Calculated properties

Compound & Space group & System & Method & Remark & Result & observed \\
\hline
ScFe2Si2 & Pbcm & - & DFT (r2SCAN) & - & volume 13.2 Å³/atom & volume 13.44 Å³/atom (diffraction) \\
La4GaBiO & Cmcm & - & r²SCAN+rVV10 & - & nearest neighbours (La–O) 2.35 Å; nearest neighbours (La–Ga) 3.16 Å; nearest neighbours (La–Bi) 3.38 Å & - \\
Y2ZnS4 & Pnma & - & DFT (r2SCAN) & - & mean electron mass 0.76 m_e & - \\
Sr3Fe2VO9 & P-3m1 & - & r²SCAN+U & - & largest spin moment within a sphere 3.70 μB & - \\
Ca5VO6 & C2/m & -2% uniaxial strain along [010] & DFT (r2SCAN) & not the ground state & lowest optical phonon at the zone centre (negative if imaginary) 186.0 cm⁻¹ & - \\
Sc3ZrN3 & I-43m & - & DFT (r2SCAN) & - & field gradient Vzz (Sc) 1.60 ×10²¹ V/m²; field gradient's asymmetry (Sc) 0.14; quadrupole coupling size (Sc) 8.50 MHz; highest NQR line (Sc) 1.82 MHz; field gradient Vzz (Zr) -4.53 ×10²¹ V/m²; field gradient's asymmetry (Zr) 0.00 & - \\
Li4U3TiS8 & R-3m & - & hybrid DFT (HSE06) & - & calculated gap of one spin 3.32 eV & - \\
CsCuMgTe3 & Cmcm & - & optB86b-vdW & - & volume 30.0 Å³/atom & - \\